Li3VO4 in I-42m, temperature: 300; Boltzmann equation in PET-OMat, on a structure that the potential relaxed and DFT didn't; relative coherence contribution to the lattice thermal conductivity at 300 K (BTE, machine-learned potential) 3 %; MLIP-BTE ratio of four-phonon to total scattering for heat-conducting modes at T = 300 K 6 %; cutoff MFP giving half of the total lattice thermal conductivity at 300 K by the BTE with a machine-learned force field 27.2 nm
trigonal YZnAsS in P3m1, No. 156, temperature: 300; Boltzmann equation in PET-MAD, on a structure that the potential relaxed and DFT didn't; relative coherence contribution to the lattice thermal conductivity at 300 K (BTE, machine-learned potential) 1 %; MLIP-BTE ratio of four-phonon to total scattering for heat-conducting modes at T = 300 K 7 %; cutoff MFP giving half of the total lattice thermal conductivity at 300 K by the BTE with a machine-learned force field 61.5 nm
Na2Ti2TeO8 in C2/m, temperature: 300; Boltzmann equation in PET-MAD, on a structure that the potential relaxed and DFT didn't; relative coherence contribution to the lattice thermal conductivity at 300 K (BTE, machine-learned potential) 8 %; MLIP-BTE ratio of four-phonon to total scattering for heat-conducting modes at T = 300 K 8 %; cutoff MFP giving half of the total lattice thermal conductivity at 300 K by the BTE with a machine-learned force field 17.7 nm
LaBiO4 in C2/c, temperature: 300; Boltzmann equation in PET-MAD, on a structure that the potential relaxed and DFT didn't; relative coherence contribution to the lattice thermal conductivity at 300 K (BTE, machine-learned potential) 9 %; MLIP-BTE ratio of four-phonon to total scattering for heat-conducting modes at T = 300 K 7 %; cutoff MFP giving half of the total lattice thermal conductivity at 300 K by the BTE with a machine-learned force field 23.0 nm
orthorhombic Cs2AgAuO2 in Fmmm, No. 69, temperature: 300; Boltzmann equation in PET-MAD, on a structure that the potential relaxed and DFT didn't; relative coherence contribution to the lattice thermal conductivity at 300 K (BTE, machine-learned potential) 11 %; MLIP-BTE ratio of four-phonon to total scattering for heat-conducting modes at T = 300 K 10 %; cutoff MFP giving half of the total lattice thermal conductivity at 300 K by the BTE with a machine-learned force field 12.6 nm
tetragonal aluminum tantalate (AlTaO4) in I4_1md, No. 109, temperature: 300; Boltzmann equation in PET-MAD, on a structure that the potential relaxed and DFT didn't; relative coherence contribution to the lattice thermal conductivity at 300 K (BTE, machine-learned potential) 5 %; MLIP-BTE ratio of four-phonon to total scattering for heat-conducting modes at T = 300 K 5 %; cutoff MFP giving half of the total lattice thermal conductivity at 300 K by the BTE with a machine-learned force field 25.9 nm; κph(300 K) along a from Boltzmann transport with a machine-learned force field 9.08 W/m·K; phononic thermal conductivity κph parallel to the crystallographic b axis at 300 K from the BTE with a machine learning potential (MLP) 9.08 W/m·K; κL along c at 300 K (MLIP-BTE) 13.25 W/m·K [experimental value: AlTaO4 (C2/m): thermal conductivity = 3.9 W/(m K) (polycrystal, 94.5% dense, 298 K, laser flash with DSC heat capacity)]
MgNb2O4 in Pm, temperature: 300, grain: 20; Boltzmann equation in PET-MAD, on a structure that the potential relaxed and DFT didn't; relative coherence contribution to the lattice thermal conductivity at 300 K (BTE, machine-learned potential) 0.0 %; MLIP-BTE ratio of four-phonon to total scattering for heat-conducting modes at T = 300 K 4 %; cutoff MFP giving half of the total lattice thermal conductivity at 300 K by the BTE with a machine-learned force field 49.0 nm; orientationally averaged lattice thermal conductivity κ_lat with grain-boundary scattering (d = 20 nm, T = 300 K, ML potential, BTE) 8.4 W/m·K
rhombohedral Li2MgCl4 in R-3, No. 148, temperature: 300; Boltzmann equation in PET-MAD, on a structure that the potential relaxed and DFT didn't; relative coherence contribution to the lattice thermal conductivity at 300 K (BTE, machine-learned potential) 51 %; MLIP-BTE ratio of four-phonon to total scattering for heat-conducting modes at T = 300 K 30 %; cutoff MFP giving half of the total lattice thermal conductivity at 300 K by the BTE with a machine-learned force field 2.5 nm